Simulation summary

When orthorhombic NpNiSn (Pnma, no. 62) is calculated with DFT-r2SCAN, the ΔHf is -0.49 eV atom⁻¹.

When YFe5CoNi3Si4 (Ima2) is calculated with DFT-r2SCAN, the largest atom-resolved magnetic moment is 2.53 μB, the μ_0M_s is 0.00 T, the absolute spin polarisation at the Fermi level is 0.00 % and the FM stabilisation energy against the most favourable competing order is -16 meV per magnetic atom.

When orthorhombic NaAuUSe₃ (Cmcm, no. 63) is calculated with r²SCAN+rVV10, the calculated direct band gap is 0.66 eV and the calculated energy gap including spin-orbit interaction is 0.00 eV.

We ran r²SCAN+U on monoclinic AgNiF₅ (C2/c, no. 15) and found that its net spin moment is 0.00 μB per atom.

When n-type conduction in hexagonal TiS (P-6m2, no. 187) is calculated with r²SCAN+SOC (remark: The undoped crystal's own electrons and holes change the coefficient by 10 μV/K or more up to 10²¹ per cm³ at 300 K, up to 10²¹ at 600 K and up to 10²¹ at 900 K, and the second set's often at heavier doping and lower temperature too. Those values, of which some even have their sign reversed, hang on the overlap, and on giving electrons and holes the same relaxation time. r2SCAN can close a real gap. HSE06 gives these bands no gap), the thermoelectric power at 300 K and a carrier density of 1e+18 cm⁻³ is 12 μV K⁻¹, the thermoelectric power at 300 K and a carrier density of 1e+19 cm⁻³ is 12 μV K⁻¹, the thermoelectric power at 300 K and a carrier density of 1e+20 cm⁻³ is 10 μV K⁻¹ and the thermoelectric power at 300 K and a carrier density of 1e+21 cm⁻³ is -4 μV K⁻¹.

When the Gaᵢ defect in triclinic ordered Ga₀.₅Al₁.₅O₃ (P-1, no. 2) (under the most favorable growth conditions for the defect) is calculated with r²SCAN with HSE06 band edges (remark: further charges may be stable), the formation energy E_f of the defect with charge +3 for a Fermi level at the top of the valence band is -4.31 eV and the formation energy E_f of the defect with charge +1 for a Fermi level at the top of the valence band is 2.93 eV.

We ran DFT-r2SCAN on monoclinic ZnAl₂(SeO₃)₄ (Pc, no. 7) and found that its first-order pressure coefficient of the electronic gap is -4.1 meV/GPa, its calculated dE_g/d ln V is 0.28 eV, its calculated dE_g^dir/d ln V is 0.63 eV and its K is 68.9 GPa.

We ran DFT-HSE06 on B20 RuGe (P2₁3, no. 198) and found that its calculated band gap is 0.62 eV. As measured, it has a band gap of 0.15 eV (B20 cubic, ceramic, electrical resistivity).

We ran DFT-PBEsol on ZrMn6AlIn5 (P-6m2) and found that its atomic volume is 16.4 Å³/atom.

We ran DFT-r2SCAN on tetragonal Ba₂RhO₄ (I4₁/acd, no. 142) and found that its ΔHf is -2.15 eV atom⁻¹.

When triclinic HoPSeS₃ (P-1, no. 2) is calculated with r²SCAN+rVV10 shifted to the HSE06 gap (remark: 4f levels left out), the calculated energy difference ΔE (absorption onset minus band gap) is 0.17 eV, the absorption threshold for vertical transitions at α = 10 μm⁻¹ is 3.63 eV, the absorption coefficient at 589 nm from direct transitions is 0.00 per μm and the theoretical maximum power conversion efficiency of a 0.5 μm thick solar cell from direct absorption is 8.4 %.

We ran DFT-HSE06 on Li on Zn's site next to Li on Zn's site in InGaZnO4 (P2/m) (an ordered alloy) (remark: the host may rearrange around Li_Zn–Li_Zn(0)) and found that its trap level Et − Ev (0/-) is 0.68 eV and its trap depth Ec − Et (0/-) is 2.30 eV.

We ran MACE-MPA-0 (machine-learned potential) on Cd6S2Se3Te (Cm) (-1.6% biaxial strain in the (001) plane) and found that its atomic volume is 29.5 Å³/atom.

When monoclinic Ta₂Te₃ (C2/m, no. 12) is calculated with r²SCAN+D4, the interlayer slip barrier per unit area is 1.83 meV Å⁻² and the energy barrier for interlayer sliding at the more resistant gap if two exist is 1.83 meV Å⁻².

We ran DFT-r2SCAN on Sc2Fe3Ga4 (Fmmm) and found that its Vzz(Sc) is -1.62 ×10²¹ V/m², its quadrupole asymmetry parameter for scandium is 0.21, its Sc NQCC (absolute value) is 8.62 MHz, its frequency of the uppermost Sc NQR line is 1.84 MHz, its Vzz(Ga) is -7.57 ×10²¹ V/m² and its quadrupole asymmetry parameter for gallium is 0.60.

We ran DFT-r2SCAN on orthorhombic BaAuGe₂ (Cmcm, no. 63) and found that its unscreened plasma energy of the conduction electrons is 3.13 eV, its minimum Drude plasma frequency over polarization directions is 1.02 eV, its energy of the lowest plasmon mode is 11.67 eV, its total solar absorptance of an opaque surface is 55 %, its visible light transmission (VLT) through a 10 nm film is 33 % and its energy width ΔE of the hyperbolic window is 0.45 eV.

We ran DFT-r2SCAN on rhombohedral Y₃HfAl₈ (R3m, no. 160) and found that its Im ε_inter at ħω = 0.5 eV is 36, its Im ε_inter at ħω = 0.75 eV is 31, its Im ε_inter at ħω = 1 eV is 29, its Im ε_inter at ħω = 1.25 eV is 29, its Im ε_inter at ħω = 1.5 eV is 37 and its Im ε_inter at ħω = 2 eV is 38.

We ran DFT-r2SCAN on monoclinic Sc₃AsSe₂ (C2/m, no. 12) and found that its ε1 at 633 nm is 2.3 and its Im(ε) at 633 nm is 2.7.

We ran DFT-r2SCAN on CuNb3O8 (P21/c) and found that its energy above the convex hull is 18 meV atom⁻¹, its cohesive energy per atom is 6.40 eV atom⁻¹ and its calculated density is 5.63 g/cm3.

We ran DFT-r2SCAN on monoclinic PrRuSi₂ (P2₁/m, no. 11) and found that its rate of change of the top mode's frequency with pressure is 5.0 cm-1/GPa, its Grüneisen parameter of the highest-frequency mode is 1.53, its lowest mode Grüneisen constant from 50 cm-1 upwards is 0.83 and its bulk modulus is 130 GPa.

When cubic La₃Tl (Pm-3m, no. 221) is calculated with DFT-r2SCAN, the B0 is 36 GPa.

When orthorhombic Ca₁₂MgAg₅ (Immm, no. 71) is calculated with DFT-r2SCAN, the ΔHf is -0.19 eV atom⁻¹.

When In5Ga2Sn4 (C2/m) is calculated with DFT-r2SCAN, the ΔHf is 0.09 eV atom⁻¹.

When orthorhombic TmAu₃ (010) (Pmmn, no. 59) (terminated by TmAu over 2 Au) is calculated with DFT-r2SCAN, the electron work function is 3.10 eV.